Calculations on K2PdBi2 in Cmcm, #63 with DFT (r2SCAN) yield a formation energy from the elements of -0.47 eV/atom.
With DFT (r2SCAN), we obtain for CuReO4 in Cc an atomic volume of 16.9 Å³/atom.
Calculations on EuAu3 in P63/mmc, #194 with DFT (r2SCAN) yield a magnetic moment per atom of 0.00 μB/atom.
Calculations on ordered Si0.5Ge0.5 in P3m1, #156 (+1.6% biaxial strain in the (0001) plane, other dimensions held) with PBEsol0 yield a calculated bandgap of 1.44 eV. When Si0.5Ge0.5 (alloy, amorphous) is measured, the optical gap is 1.45 eV (film, hydrogenated a-Si,Ge:H, about 50 at.% Ge, glow discharge, Tauc plot).
Calculations on CsCl-type cobalt aluminide (+0.75% biaxial strain in the (111) plane) with DFT (LDA) yield a density of states within about 0.2 eV of the Fermi energy of 0.444 states/eV per atom, a mean Fermi speed of 3.188 10⁵ m/s, an energy relative to the unstrained structure of 1.670 meV/atom and a ⟨σ∥⟩ (tension positive) of 3.485 GPa.
Calculations on Ba4WMn3O12 in Im-3m, #229 with PBE+U yield a highest spin magnetic moment among all atomic sites of 3.830 μ_B.
Calculations on cubic perovskite KSnI3 in Pm-3m with PET-MAD-S 1.6 (machine-learned potential) yield a lowest q = 0 optical phonon frequency ν_opt (minus sign if imaginary) of -47.83 cm^-1.
Calculations on CaPd5 in P6/mmm with PET-OMAD-S (machine-learned potential) yield a single-crystal elastic constant C44 of 58.68 GPa, a Hill-averaged Poisson ratio of 0.307, a polycrystalline longitudinal sound velocity of 4.872 km s⁻¹, a polycrystalline shear wave velocity of 2.572 km s⁻¹ and a θD from the mean sound velocity of 329.8 K.
With PBE0, we obtain for cubic boron antimonide a calculated Eg (direct) of 4.444 eV.
Calculations on delafossite CuGaO2 in R-3m with DFT (PBEsol) (remark: without LO-TO splitting) yield an ω_max(Γ) of 705 cm^-1. In experiments on it, the highest zone-centre phonon is 729 cm⁻¹ (rhombohedral delafossite, Raman spectroscopy).
With r2SCAN+rVV10, we obtain for GaGeTe (gallium germanium telluride) in R-3m, #166 an atomic volume of 27.7 Å³/atom.
With DFT (r2SCAN), we obtain for Th2ReTc3 in P63/mmc, #194 a mass per unit volume of 13.47 g cm⁻³, a ΔE vs. competing phases of 25 meV/atom, a cohesive energy of 6.46 eV/atom and a Fermi-level density of states of 1.18 per eV per atom.
Calculations on LuO (lutetium monoxide) in Fm-3m, #225 with hybrid DFT (HSE06) yield a mass per unit volume of 12.23 g cm⁻³.
With DFT (r2SCAN), we obtain for PtAuGa4 in P4/mmm, #123 a solar-weighted absorptance of a planar surface of 26 %, a plasmonic quality factor −ε1/ε2 at 633 nm of 1.22, a power reflection coefficient at 633 nm of 72 % and a visible light transmission (VLT) at 10 nm film thickness of 38 %.
With MACE-MPA-0 (machine-learned potential), we obtain for CoAl5 in P2/m, #10 a formation energy from the elements of -0.11 eV/atom.
Calculations on CuNiF4 in P-421m, #113 with DFT (r2SCAN) yield a max. atomic moment of 1.69 μ_B, a μ0M of 0.00 T and an energy advantage of parallel spin alignment over the best alternative arrangement of -25 meV per magnetic atom.
With DFT (r2SCAN), we obtain for NaCl-type calcium telluride (at 1 GPa) an atomic volume of 31.8 Å³/atom. Experiment gives CaTe (Fm-3m) at ambient pressure a volume of 31.93 Å³/atom (diffraction).
Calculations on rock-salt strontium sulfide in Fm-3m, #225 (-1.2% uniaxial strain along [111]) with DFT (LDA) yield a directionally averaged hole effective mass (harmonic mean) of 0.551 m_0, an energy relative to the unstrained structure of 0.794 meV/atom and a uniaxial stress (tension positive) of -0.817 GPa.
Calculations on cubic SrTiO3 in Pm-3m (on the lattice of BaTiO3) with GW (G0W0@PBE) yield a calculated Eg (direct) of 3.386 eV. Experiment gives unstrained SrTiO3 (perovskite, Pm-3m) a smallest direct gap of 3.75 eV (ellipsometry).
With r2SCAN+rVV10, we obtain for Rb2AuBi in Cmcm, #63 a lowest optical phonon frequency ω_opt(Γ) of 28 cm^-1 and a maximum phonon frequency ω_max at Γ (with NAC) of 155 cm^-1.
Calculations on monocarboaluminate (Ca4Al2(CO3)(OH)12·5H2O) with hybrid DFT (HSE06) yield a calculated bandgap of 6.50 eV.
With DFT (PBEsol), we obtain for Ca2N (dicalcium nitride) in R-3m, #166 (-0.75% biaxial strain in the (0001) plane) an ε⊥ (normal to the (0001) plane) of 0.155 %.
Calculations on alpha-tungsten carbide (+0.75% biaxial strain in the (10-10) plane) with CHGNet 0.3.0 (machine-learned potential) yield a lowest q = 0 optical phonon frequency ν_opt (minus sign if imaginary) of 357.4 cm^-1.
Calculations on α-molybdenum diboride (+0.75% shear strain between [0001] and [11-20]) with DFT (r2SCAN) yield a mean nearest-neighbour (NN) spacing of 1.963 Å, a smallest first-neighbour distance of boron of 1.743 Å and a maximum first-shell bond length around boron of 1.744 Å.
Calculations on anti-K2NiF4-type K4OBr2 with r2SCAN+rVV10 yield a Debye average elastic wave velocity (vm) of 2.11 km s⁻¹, a highest acoustic velocity v_max over all propagation directions of 4.12 km s⁻¹, a speed of the slowest acoustic mode in its slowest direction of 1.47 km s⁻¹, a Zac (polycrystalline) of 9.2 MRayl and a minimum lattice thermal conductivity at room temperature (Cahill model) of 0.41 W m⁻¹ K⁻¹.
Calculations on rutile tin dioxide (+4.5% biaxial strain in the (001) plane) with PBE+D3(BJ) yield an energy relative to the unstrained structure of 37.87 meV/atom and a ⟨σ∥⟩ (tension positive) of 10.17 GPa.
Calculations on KCu2VSe4 in Pma2, #28 with r2SCAN+rVV10 yield a formation energy from the elements of -0.78 eV/atom.
With at 0 K, r2SCAN, we obtain for BaTiOF4 in Pca21, #29 a maximum clamped Pockels coefficient r^S of 30.58 pm/V, a n³r^S in the optimum orientation of 174.5 pm/V and a largest clamped electro-optic figure of merit n³r/ε with ε along the field of 13.16 pm/V.
Calculations on W3Mo5N8 in P3m1 with DFT (PBE) yield a density of states within about 0.4 eV of the Fermi energy of 0.387 states/eV per atom.
Calculations on NaNCO in R3m, #160 (+1.5% biaxial strain in the (0001) plane, other dimensions held) with mBJ yield a calculated Eg (direct) of 7.712 eV.
With rev-vdW-DF2, we obtain for Sn5Sb4Te3 in P3m1, #156 a mass per unit volume of 6.61 g cm⁻³ and a Fermi-level density of states of 0.49 per eV per atom.
With r2SCAN+U, we obtain for B-vanadium pentoxide (element: H) an average H binding energy at interstitial sites of 1.05 eV/atom, a ΔV/V0 on H insertion of 2.5 %, a hydrogen atoms accommodated per host formula unit of 1, a decomposition energy after filling with hydrogen (negative if stable) of 37 meV/atom and an average binding energy of inserted H of 1.05 eV.